Simulation summary

* Ti3RhC (Cmcm): r²SCAN elastic stiffness constant C11 342 GPa, elastic stiffness constant C12 119 GPa, elastic stiffness constant C13 95.5 GPa, elastic stiffness constant C22 275 GPa, elastic stiffness constant C23 153 GPa, elastic stiffness constant C33 320 GPa
* FePd3Cu2 (P4/mmm): r²SCAN Fe local moment 3.46 μB
* Fe2NbTe3 (P21/m): r²SCAN+rVV10 elastic stiffness constant C44 34.4 GPa, elastic stiffness constant C55 21.6 GPa, elastic stiffness constant C66 16.0 GPa, elastic stiffness constant C15 4.2 GPa, elastic stiffness constant C25 4.5 GPa, elastic stiffness constant C35 22.4 GPa
* ZrIrBi (F-43m), electrons: HSE06 + SOC thermopower at 600 K for a doping level of 1e+18 cm⁻³ -342 μV K⁻¹, thermopower at 600 K for a doping level of 1e+19 cm⁻³ -166 μV K⁻¹, thermopower at 600 K for a doping level of 1e+20 cm⁻³ -64 μV K⁻¹
* Hf3Ti3CoAs2 (P-62m): r²SCAN unscreened intraband plasma energy 3.16 eV, smallest eigenvalue of the unscreened plasma frequency tensor 1.95 eV, lowest plasmon energy 18.68 eV, solar absorptance at zero transmittance 45 %, T_lum (film thickness 10 nm) 29 %, hyperbolic bandwidth 0.00 eV
* LaI3 (Cmcm), electrons: HSE06 + SOC peak relaxation-time-normalized power factor at 600 K 12 ×10¹⁰ W/(m K² s), peak relaxation-time-normalized power factor at 900 K 21 ×10¹⁰ W/(m K² s)
* BaScCo4P4 (P4/mmm): r²SCAN magnetization M 0.3 μB per atom
* RuP (Pnma): r²SCAN a-axis length 5.525 angstrom, lattice parameter b 3.173 angstrom, c lattice constant 6.148 angstrom, ρ 8.137 g/cm3, ⟨dNN⟩ 2.326 angstrom; vs experiment: a = 5.524, c = 6.128 Å (orthorhombic Pnma, 300 K, powder XRD, on the paper's own axes), density = 8.194 g/cm³ (x-ray)
* Ba3W2O9 (R-3c), vanadium replacing W: r²SCAN with HSE06 band edges (remark: further charges may be stable) (1+/0) CTL below the CBM 4.12 eV, (0/1−) CTL above the VBM 1.24 eV, (0/1−) CTL below the CBM 3.77 eV, (1−/2−) CTL above the VBM 4.43 eV
* Hf2ZrSn2Se10 (P-1), S substituting for Se (next to 1 Hf and 2 Sn), 1 in 20: r²SCAN+D3(BJ) a-axis length 3.774 angstrom, lattice parameter b 7.345 angstrom, c lattice constant 14.52 angstrom, average bond length at the dopant site (3 nearest neighbors) 2.585 angstrom, change in average atomic volume -0.541 %
* Cu2HgSiTe2S2 (C2): r²SCAN atomic volume 23 Å³ per atom
* Sr2GeO4 (P21/c): r²SCAN calculated bandgap 4.5 eV
* Th7Co3 (P63mc): r²SCAN elastic stiffness constant C11 111 GPa, elastic stiffness constant C12 64.9 GPa, elastic stiffness constant C13 51.9 GPa, elastic stiffness constant C33 106 GPa, elastic stiffness constant C44 19.4 GPa
* HfZrAuIn (P4mm): r²SCAN mean Bader charge on hafnium atoms 1.17 e, mean Bader charge on zirconium atoms 1.13 e, mean Bader charge on gold atoms -1.45 e, mean Bader charge on indium atoms -0.86 e
* ordered Ba0.125Ca0.875F2 (Fm-3m): PBE0 magnetization M 0.0 μB per atom
* Ca2AsH (P4/nmm): HSE06 atomic volume 20 Å³ per atom